{"formula": "AlZr3 (110) surface", "sg": "No. 221", "xc": "r2SCAN", "work function [eV]": 3.9}
{"formula": "zinc-blende ZnO", "measured": "ZnO (P63mc): volume = 11.90 Å³/atom (298 K, diffraction)", "xc": "r2SCAN", "volume [Å³/atom]": 12}
{"formula": "NiK3SiO5", "sg": "No. 2", "xc": "r2SCAN", "density [g/cm³]": 2.91, "energy above competing phases [meV/atom]": 87, "cohesive energy [eV/atom]": 4.58}
{"formula": "GaScN2", "sg": "No. 166", "xc": "PET-OMAD-S (machine-learned potential)", "energy of formation [eV/atom]": -1.1}
{"formula": "TlCl", "sg": "Pm-3m", "measured": "density = 7.018 g/cm³ (298 K), cohesive energy = 117.5 kcal/mol, or 2.548 eV per atom (298 K)", "xc": "r2SCAN+rVV10", "density [g/cm³]": 7.29, "energy above competing phases [meV/atom]": -217, "cohesive energy [eV/atom]": 3.05}
{"formula": "Ca2TiO4", "sg": "Pbam", "xc": "HSE06", "energy of formation [eV/atom]": -3.2}
{"formula": "CrCaF6", "sg": "No. 148", "xc": "r2SCAN+U", "energy of formation [eV/atom]": -3.3}
{"formula": "CuZrF6", "sg": "I4/mmm", "xc": "r2SCAN", "net moment [μB/atom]": 0.1}
{"formula": "AlRu2Sc", "sg": "No. 225", "xc": "PBEsol, Reuss's bound at 300 K", "Reuss bulk modulus at 300 K by PBEsol [GPa]": 175.3}
{"formula": "B2O3", "sg": "No. 169", "measured": "B2O3 (P3121): volume = 9.05 Å³/atom (diffraction)", "xc": "r2SCAN", "volume [Å³/atom]": 7}
{"formula": "InScN2", "sg": "No. 166", "xc": "PBE", "remark": "doubtful: it includes the strain energy of another functional's geometry", "energy of formation [eV/atom]": -0.8}
{"formula": "2H-SnS2", "sg": "No. 164", "xc": "PBEsol on HSE06 bands + spin-orbit coupling", "hole mobility at 300 K (in the basal plane) [cm²/(V s)]": 5.672, "hole mobility at 300 K (along c) [cm²/(V s)]": 36.02, "hole mobility at 300 K (in the strained plane, on average) [cm²/(V s)]": 5.672, "hole mobility at 300 K (normal to the strained plane) [cm²/(V s)]": 36.02}
{"formula": "Rb2S2", "sg": "No. 71", "xc": "G0W0 with spin-orbit coupling", "calculated band gap [eV]": 4.2}
{"formula": "LuNi2As2", "sg": "I4/mmm", "xc": "r2SCAN", "energy of formation [eV/atom]": -0.7}
{"formula": "Pt4CaKSi2", "sg": "No. 123", "xc": "r2SCAN", "density [g/cm³]": 8.49, "cohesive energy [eV/atom]": 5.03, "states at Fermi level [per eV per atom]": 0.22}
{"formula": "Sn4Ni3 (001) surface", "sg": "No. 12", "case": "9.9 Å slab", "measured": "bulk Sn4Ni3 (C2/m): band gap = 0 eV (metallic, no gap)", "xc": "PBE", "calculated band gap [eV]": 0.0}